First-principles data

Crystal & Space group & System & Functional & Result & measured \\
\hline
RbKSn4 intermetallic & Imm2, no. 44 & - & r²SCAN & ρ 4.87 g cm⁻³; energy relative to competing phases 50 meV atom⁻¹; cohesive energy (E_coh) 2.66 eV/atom; N(E_F) 0.42 per eV per atom & - \\
PbFBr & P4/nmm, no. 129 & - & HSE06@PBE & calculated energy band gap 3.4 eV & - \\
K2NiF4-type Ba2PbO4 & - & - & a fit to the RPA's screening (on r²SCAN's bands) & screening wave vector 1.34 Å⁻¹ & - \\
tantalum tungsten carbide (TaWC) & P3m1, no. 156 & - & PET-OMAD-S (machine-learned potential) & heat of formation -0.4 eV/atom & - \\
KAs4O6Cl & P6/mmm, no. 191 & - & r²SCAN+rVV10 & heat of formation -1.5 eV/atom & - \\
CaMnP2O7 & P-1, no. 2 & - & r²SCAN+U & volume per atom 12 Å^3/atom & volume 11.81 Å³/atom (diffraction) \\
LaCuCd intermetallic & P-62m, no. 189 & (10-10) face & GGA-PBEsol & surface energy 1.1 J m⁻² & - \\
RaAg2 intermetallic & Fd-3m, no. 227 & - & isotropic Eliashberg theory in PBEsol & T_c (isotropic Migdal–Eliashberg) 0.0 K & - \\
zinc-blende MgSe & - & start: r²SCAN & GW (G₀W₀@r²SCAN) & calculated energy band gap 4.7 eV & band gap 4.0 eV (zincblende) \\
hcp Ti & - & (0001) plane strained biaxially by -2.4%, remaining dimensions unchanged & GFN1-xTB (tight binding) & lowest zone-centre optic mode frequency (negative when imaginary) 152.7 1/cm & - \\
C15 TaV2 & Fd-3m, no. 227 & +1% biaxial strain parallel to (001) & DFT-LDA & D(E) averaged from about 0.2 eV below to about 0.2 eV above E_F 1.236 states/eV per atom; total energy per atom referenced to zero strain 1.721 meV atom⁻¹; average of the two in-plane principal stresses (tension taken as positive) 2.164 GPa & - \\
LaRu4B4 & P42/n & - & GGA-PBE & ρ 8.45 g cm⁻³; energy relative to competing phases -41 meV atom⁻¹; cohesive energy (E_coh) 6.72 eV/atom; N(E_F) 0.79 per eV per atom & - \\
half-Heusler ScNiSb & F-43m, no. 216 & under uniaxial strain of +2.4% in the [001] direction, other dimensions fixed & WC & total energy per atom referenced to zero strain 6.141 meV atom⁻¹; uniaxial stress (tension positive) 4.756 GPa & - \\
PbHgSeTe & R3m, no. 160 & - & PET-OMat-S (machine-learned potential) & lowest zone-centre optic mode frequency (negative when imaginary) 15.69 1/cm & - \\
ThTiBr4Cl4 & C2, no. 5 & - & an independent-particle absorption spectrum (r²SCAN+rVV10, shifted to HSE06's gap) & refractive-index anisotropy at 589 nm 0.085; real part of the complex refractive index at 589 nm 2.08; calculated energy of the absorption threshold above the fundamental gap 0.11 eV & - \\
D022 TiAl3 & - & uniaxial [110] strain of -2% & GGA-PBE & volume per atom 16 Å^3/atom & - \\